Computed values

1. Zr2CrCoIr2Al2 (P-4m2): DFT (r2SCAN) electronic DOS at the Fermi energy 0.28 per eV per atom
2. (110)-oriented beta-Ag3VO4 surface: RPBE H adsorption energy (RPBE) -0.12 eV
3. ordered ScPdGa0.5Al1.5 (Cm, monoclinic): DFT (r2SCAN) bulk modulus 114 GPa
4. NaMgNiIO6 (P312): DFT (r2SCAN) ΔE_hull 143 meV atom⁻¹, cohesive energy per atom 3.81 eV per atom, D_calc 4.43 g/cm³, spin-orbit-corrected formation energy per atom -1.223 eV per atom
5. CuMg3O4 (Cmmm, orthorhombic): r2SCAN and HSE06 centre of the most intense infrared absorption band 450 cm-1, IR intensity of the most intense mode 1320 km/mol, total IR intensity 4873 km/mol, wavenumber of the highest-lying longitudinal polar phonon 733 cm-1
6. Ca2NiIr3 (R-3m, rhombohedral): DFT (r2SCAN) net magnetization 0.10 μB per atom
7. zinc-blende CdSe (F-43m): BEEF-vdW volume 30.5 Å³ per atom [measured: CdSe (P63mc): volume 28.05 Å³/atom (diffraction)]
8. MoO3-II (P21/m): r2SCAN+rVV10 bulk modulus 61 GPa
9. B1 PbS, S monovacancy, in the growth that favours it most: r2SCAN+rVV10 with HSE06 band edges (remark: further charges may be stable) formation energy at the VBM for charge state +2 -0.07 eV, formation energy at the VBM for charge state +1 0.59 eV, formation energy at the VBM for charge state 0 1.22 eV
10. Li4LaCu3F12 (Im-3): r2SCAN+U EFG asymmetry (Cu) 0.37, magnitude of e²qQ/h at the Cu site 40.3 MHz, highest-frequency Cu NQR line 20.6 MHz, fluorine electric field gradient (Vzz) 5.35 ×10²¹ V/m², EFG asymmetry (F) 0.08
11. LaGaTe2 (P21/m, monoclinic): AMSET without the carriers' screening of phonons (r2SCAN's bands fitted to HSE06's, with spin-orbit coupling) μh (AMSET, 600 K) 27 cm2/V·s, maximum p-type power factor at 600 K from AMSET 10.1 μW/(cm K²), p-type Seebeck coefficient S (10¹⁹ cm⁻³, 600 K, AMSET) 344 μV K⁻¹, ZT_max (p-type, T = 600 K, κph assumed) 0.43, hole mobility μh at 600 K along the second-highest-mobility axis (AMSET) 19 cm2/V·s, polar optical phonon scattering rate of holes in the pure crystal at 600 K 145.5 per ps
12. NiMoO3 (Pm): r2SCAN+U largest atom-resolved magnetic moment 1.67 μB, μ_0M_s 0.43 T, spin polarization ratio at the Fermi energy (absolute value) 100 %, energy gain of the FM state over the most stable alternative spin configuration -36 meV per magnetic atom
13. scheelite-type SmVO4, at 600 K: DFT (r2SCAN) lattice contribution to the thermal conductivity 3.5 W/(m K), kL (no isotope scattering) 3.6 W/(m K), phonon thermal conductivity for a grain size of 100 nm 2.9 W/(m K), thermal diffusivity of the lattice 1.2 mm²/s, heat capacity at constant volume (Cv) 3.05 MJ/(m³ K), heat-capacity-weighted phonon–phonon linewidth in per cent of frequency 3.4
14. double perovskite Sr2YTaO6, F at the O position, site 4e at 0.18 0.02 0.27: r2SCAN with HSE06 band edges (remark: further charges may be stable) zero-phonon line for hole capture in charge state 0 4.92 eV, dFC (hole capture, initial charge state 0) 1.05 eV, mean phonon energy of the q → q + 1 hole-capture transition with q = 0 78 meV, lower bound on the Huang–Rhys factor S for hole capture in charge state 0 13.5, classical NMP hole-capture barrier (initial charge state 0) 3.55 eV, peak emission energy Eem for hole capture at charge 0 (if radiative) 3.87 eV
15. FeIn(BO3)2 (R-3, rhombohedral): r2SCAN+U constant-volume specific heat capacity at 298 K 0.542 J/(g K)
16. Li3In(AsO4)2 (C2/m, monoclinic): DFT (r2SCAN) calculated min. direct gap 3.33 eV